Calculated properties

Q: What does DFT-PBE give for wurtzite AlP [P63mc]?
A: The conduction-band effective mass is 0.33 m_e.

As measured, unstrained PbSe (Fm-3m) has an electron mass of 0.3 m_e (density-of-states).
Q: What does DFT-PBEsol give for rock-salt PbSe (ε_biax = +2.25% in the (001) plane, all other strains zero)?
A: The conduction-band effective mass is 0.12 m_e.

Q: What does DFT-PBEsol give for BiAlO₃ [R3m]?
A: The conduction-band effective mass is 0.29 m_e.

Q: What does DFT-PBEsol give for rhombohedral CdSnO₃?
A: The conduction-band effective mass is 0.16 m_e.

Measurements on unstrained ZnO (P63mc) find an electron mass of 0.24 mₑ.
Task: estimate the DFT-PBEsol result for wurtzite ZnO [P63mc] (-0.75% biaxial strain in the (0001) plane).
Answer: conduction-band effective mass 0.14 m_e

Q: What does DFT (LDA) give for antifluorite Li₂S [Fm3̄m]?
A: The conduction-band effective mass is 0.38 m_e.

Q: What does DFT-r2SCAN give for NaLi₂Zn₃Sb₃ [P3m1]?
A: The conduction-band effective mass is 0.15 m_e.

Task: estimate the DFT-PBE result for K₅Na₃O₄ [P4̄3m].
Answer: conduction-band effective mass 0.37 m_e

Q: What does PBEsol+D3(BJ) give for InAlPAs [Pmm2]?
A: The conduction-band effective mass is 0.10 m_e.

In experiments on unstrained SnO2 (P42/mnm), the electron mass is 0.3 m_e (density-of-states).
Task: estimate the LDA (VWN) result for rutile SnO₂ [P4₂/mnm] (ε_biax = +1.5% in the (001) plane, all other strains zero).
Answer: conduction-band effective mass 0.16 m_e

Task: estimate the r2SCAN+D3(BJ) result for Li₃AgCl₄ [Pm3̄m].
Answer: conduction-band effective mass 0.35 m_e

Task: estimate the DFT-r2SCAN result for rock-salt MgSe [Fm3̄m] (+3% uniaxial deformation along [110], cell otherwise fixed).
Answer: conduction-band effective mass 0.31 m_e

When unstrained ZnS (F-43m) is measured, the electron mass is 0.2 m_e (infrared cyclotron resonance in pulsed fields).
Task: estimate the DFT-PBEsol result for sphalerite (ZnS) (+3% uniaxial deformation along [001], cell otherwise fixed).
Answer: conduction-band effective mass 0.16 m_e

Q: What does DFT-PBE give for KO [P6₃/mmc]?
A: The conduction-band effective mass is 0.98 m_e.

Task: estimate the r2SCAN+D3(BJ) result for Cd₃MgS₄ [P4̄m2].
Answer: conduction-band effective mass 0.20 m_e

Task: estimate the DFT-PBEsol result for Al2BP3 [I-4m2].
Answer: conduction-band effective mass 0.33 m_e

Q: What does DFT-r2SCAN give for MgHg₂S₃ [I4̄m2]?
A: The conduction-band effective mass is 0.12 m_e.

Task: estimate the DFT-PBE result for Cs2LaYZn2Te6 [C2/m].
Answer: conduction-band effective mass 0.35 m_e

Task: estimate the PBE+D3 result for Na₂O [Fm3̄m] (under an applied pressure of 5 GPa).
Answer: conduction-band effective mass 0.35 m_e

Q: What does DFT (LDA) give for Li₆CdCl₈ [Fm3̄m]?
A: The conduction-band effective mass is 0.42 m_e.

As measured, In2O3 (Ia-3) has an electron mass of 0.3 m_e (density-of-states).
Q: What does DFT-PBE give for Rh2O3(II)-type In₂O₃?
A: The conduction-band effective mass is 0.12 m_e.

Task: estimate the DFT-PBEsol result for Mg₆SSe₄Te [P3m1].
Answer: conduction-band effective mass 0.20 m_e

Task: estimate the DFT-PBE result for Na₂HCl [P4/mmm].
Answer: conduction-band effective mass 0.44 m_e

Q: What does PBEsol+U give for ZnSiN2 [P3m1] (+2% biaxial strain in the (0001) plane)?
A: The conduction-band effective mass is 0.25 m_e.